Calculated properties

Task: estimate the r²SCAN + SOC result for WSe2 (No. 187) (remark: The undoped crystal's own electrons and holes change the coefficient by 10 μV/K or more up to 10¹⁸ per cm³ at 900 K, and the second set's often at heavier doping and lower temperature too. Those values hang on the gap, and on giving electrons and holes the same relaxation time. r2SCAN usually makes a gap too narrow. HSE06 gives these bands a gap of 1.46 eV).
Answer: Seebeck tensor component Saa at 600 K without doping -79 μV/K and Seebeck tensor component Saa at 900 K without doping -48 μV/K

Task: estimate the r²SCAN result for rhombohedral perovskite AlLaO3 (+2.4% equibiaxial strain in (10-10)).
Answer: lowest zone-center optical phonon frequency (negative if imaginary) 60.57 cm-1, isotropic average of the lattice thermal conductivity tensor at room temperature 8.660 W/(m K) and orientation-averaged phonon thermal conductivity at room temperature for isotopically pure material 8.665 W/(m K)
In experiments on unstrained AlLaO3 (R-3c), the thermal conductivity is 11.5 W/(m K) (295 K, dc heated bar).

Task: estimate the r²SCAN + SOC result for CsAsSe3 (P21).
Answer: spin splitting of the valence band 100 meV and SOC-induced conduction-band spin splitting 43 meV

Task: estimate the HSE06 result for C17H15ClCuN2O2 (No. 2).
Answer: computed band gap 2.83 eV

Task: estimate the HSE06 result for C13H16N2O3 (No. 2).
Answer: computed band gap 4.06 eV

Q: What does HSE06 give for L10 NiPd (P4/mmm)?
A: The electronic density of states near the Fermi level (within about 0.2 eV) is 0.377 states/eV per atom, the spin polarization P close to the Fermi level is -53.63 % and the largest atomic spin magnetic moment is 1.323 Bohr magnetons.

Task: estimate the r²SCAN result for PdF4 (Fdd2).
Answer: constant-volume specific heat (Cv, 298 K) 0.544 J/g·K

Q: What does r²SCAN give for Ti2CaO5 (No. 63)?
A: The electron Fröhlich coupling constant is 3.08, the polaron binding energy E_pol (electron) is 256 meV, the electron-polaron mass m_pol is 3.6 m₀, the αh is 3.53, the hole polaron binding energy is 301 meV and the polaronic hole mass is 5.9 m₀.

Q: What does r²SCAN give for Zn2PdNi (No. 225)?
A: The Re(ε) at 633 nm is -2.0 and the imaginary part of the dielectric constant at a wavelength of 633 nm is 12.

Q: What does PBEsol give for a (101) slab of PtRu4Sc5 (No. 123) (t_film = 6.2 Å)?
A: The computed band gap is 0.00 eV.

Q: What does PBEsol give for BiLaCa2O6 (No. 12)?
A: The B0 is 121 GPa.

Q: What does r²SCAN+U give for LiCo(CO3)2 (R-3)?
A: The E_hull is 4 meV/atom and the D_calc is 3.62 g/cm³.

Task: estimate the r²SCAN result for AlYGe (No. 139).
Answer: ρλ figure of merit along the worst transport axis 17.3 ×10⁻¹⁶ Ω m²

Q: What does r²SCAN give for HfMg3O5 (No. 12) (ISPIN = 1)?
A: The mean atomic volume is 11.2 Å³ per atom.

Task: estimate the r²SCAN result for InAu6Ba2Si (No. 166).
Answer: DOS(EF) 0.34 per eV per atom

Task: estimate the r²SCAN result for Al2ZnCuY (No. 107) (remark: without LO-TO splitting).
Answer: highest phonon wavenumber at q = 0 (without LO–TO splitting) 316 cm-1

Task: estimate the r²SCAN+rVV10 shifted to the HSE06 gap result for AlSCl (No. 29).
Answer: optical absorption edge at 1 μm⁻¹ (direct transitions only) 5.80 eV, computed absorption threshold measured from the band-gap energy 0.15 eV, optical absorption edge at 10 μm⁻¹ (direct transitions only) 5.95 eV, direct absorption coefficient at 589 nm 0.00 per μm and photovoltaic efficiency limit of a 0.5 μm film from direct optical transitions 0.0 %

Task: estimate the r²SCAN result for CuNb2C (No. 194).
Answer: ratio of absorption cross-section to particle volume for a small sphere suspended in water at wavelengths of 400 to 700 nm 12 μm²/μm³ and ratio of absorption cross-section to particle volume for a small sphere suspended in water at wavelengths of 700 to 1350 nm 5.6 μm²/μm³

Task: estimate the HSE06 result for ZnNdKTe3 (No. 63) (remark: 4f levels left out).
Answer: computed band gap 1.94 eV

Task: estimate the HSE06 result for Hg2Mg3SeTe4 (No. 160) ((0001) in-plane biaxial strain of +2%, no out-of-plane cell relaxation).
Answer: computed band gap 1.10 eV

Q: What does r²SCAN give for a (11-2) slab of CsTaP2O8 (No. 12) (terminated by 2 O, with O beneath)?
A: The shift of the outer O atoms toward the vacuum, relative to the slab midplane is -0.15 Å.

Q: What does r²SCAN + SOC give for GaCdSbSe (No. 160) (remark: The undoped crystal's own electrons and holes change the coefficient by 10 μV/K or more up to 10¹⁸ per cm³ at 600 K and up to 10¹⁸ at 900 K, and the second set's often at heavier doping and lower temperature too. Those values hang on the gap, and on giving electrons and holes the same relaxation time. r2SCAN usually makes a gap too narrow. HSE06 gives these bands a gap of 0.74 eV)?
A: The Seebeck tensor component Saa at room temperature without doping is -139 μV/K, the Seebeck tensor component Saa at 600 K without doping is -100 μV/K, the Seebeck tensor component Saa at 900 K without doping is -71 μV/K, the undoped thermopower at room temperature with ∇T along c is -788 μV/K, the undoped thermopower at 600 K with ∇T along c is -452 μV/K and the undoped thermopower at 900 K with ∇T along c is -342 μV/K.

Task: estimate the r²SCAN result for Ho2Ni12P7 (P-6).
Answer: 11 component of the elastic stiffness tensor in Voigt notation 309 GPa, 12 component of the elastic stiffness tensor in Voigt notation 146 GPa, 13 component of the elastic stiffness tensor in Voigt notation 128 GPa, 33 component of the elastic stiffness tensor in Voigt notation 280 GPa and 44 component of the elastic stiffness tensor in Voigt notation 74.5 GPa

Q: What does r²SCAN give for a (021) slab of HfCuTlS3 (No. 63) (Cu-terminated, with S beneath, from the bulk band edges)?
A: The E_vac − E_VBM is 4.63 eV.

Task: estimate the PBEsol result for Fr2CaH4 (I4/mmm).
Answer: B0 17 GPa

Task: estimate the r²SCAN+rVV10 shifted to the HSE06 gap result for InBiNa2Se4 (No. 10).
Answer: refractive index n (λ → ∞) 2.89, high-frequency relative permittivity 8.37, 589 nm refractive index 3.36, birefringence in the long-wavelength limit 0.249, birefringence value (Δn) at λ = 589 nm 0.477 and optical absorption edge at 1 μm⁻¹ (direct transitions only) 2.24 eV

Task: estimate the Boltzmann equation in r²SCAN result for MoLu2O6 (No. 15).
Answer: relative coherence contribution to the lattice thermal conductivity at room temperature (BTE, r2SCAN) 21.24 %, ratio of largest to smallest principal lattice thermal conductivity at room temperature from the phonon Boltzmann equation at the r²SCAN level 1.48, minimum over directions of the lattice thermal conductivity κl at room temperature from r2SCAN Boltzmann transport 2.22 W/(m K), mean relative spectral width of the phonon modes at room temperature from Boltzmann transport theory at the r²SCAN level 2.58 % and average κL (r2SCAN, 300 K) 2.64 W/(m K)

Q: What does HSE06+D3 give for S6As4O6 (No. 166)?
A: The mean atomic volume is 19.0 Å³ per atom.

Task: estimate the AM05 result for AlNaS2 (No. 166) (remark: doubtful).
Answer: average ε∞ 5.544 and long-wavelength index of refraction (isotropic average) 2.354

Task: estimate the r²SCAN result for MoW2Ta3N4 (No. 38).
Answer: mean atomic volume 11.6 Å³ per atom

Q: What does r²SCAN+rVV10 give for SnAg2TlCl8 (No. 2)?
A: The formation enthalpy is -0.94 eV/atom.

Q: What does r²SCAN+rVV10 give for Pt3CaGe (No. 99)?
A: The D_calc is 12.67 g/cm³, the decomposition energy ΔEd (compound minus competing phases) is -4 meV/atom, the cohesive energy per atom is 5.74 eV/atom and the total density of states (TDOS) at EF is 0.24 per eV per atom.